Values from experiment

In the laboratory, Na2B4O7 (P-1, 52 atoms per cell, 298 K, diffraction) shows a unit-cell volume of 589 Å³.
In the laboratory, TlGaTe2 (TlSe type, I4/mcm, Z = 4, 298 K, X-ray powder diffraction) shows a unit-cell volume of 487 Å³.
In the laboratory, SiH12C4N2F6 (C2/c, Z = 4, 293 K, diffraction) shows a unit-cell volume of 886 Å³.
According to lab measurements, Cs2Mo (Pnma, 12 atoms per cell, diffraction) has a unit-cell volume of 645 Å³.
According to lab measurements, LiUF5 (tetragonal, I41/a, 112 atoms per cell, X-ray diffraction) has a unit-cell volume of 1440 Å³.
According to lab measurements, Pd (fcc, Fm-3m, 4 atoms per cell) has a unit-cell volume of 59 Å³.
In the laboratory, Ho (P63/mmc, 2 atoms per cell, diffraction) shows a unit-cell volume of 62 Å³.
According to lab measurements, CsHgBr3 (perovskite, Pm-3m, 5 atoms per cell, cubic perovskite cell) has a unit-cell volume of 193 Å³.
According to lab measurements, Zr3P (Ti3P type, P42/n, Z = 8) has a unit-cell volume of 624 Å³.
According to lab measurements, SmSiRu (P4/nmm, 6 atoms per cell, diffraction) has a unit-cell volume of 117 Å³.
In the laboratory, Co (Fm-3m, 4 atoms per cell, 291 K, diffraction) shows a unit-cell volume of 45 Å³.
According to lab measurements, VC (Fm-3m, Z = 4) has a unit-cell volume of 72 Å³.
According to lab measurements, Sr3YbRhO6 (R-3c, hexagonal axes, 66 atoms per cell, powder X-ray diffraction) has a unit-cell volume of 924 Å³.
In the laboratory, MgTe (P63mc, Z = 2) shows a unit-cell volume of 132 Å³.
In the laboratory, ZrV2O7 (cubic, Pa-3, Z = 4, ceramic, 300 K, XRD Rietveld refinement) shows a unit-cell volume of 675 Å³.
According to lab measurements, Ni(HO)2 (P-3m1, 5 atoms per cell, X-ray powder diffraction) has a unit-cell volume of 39 Å³.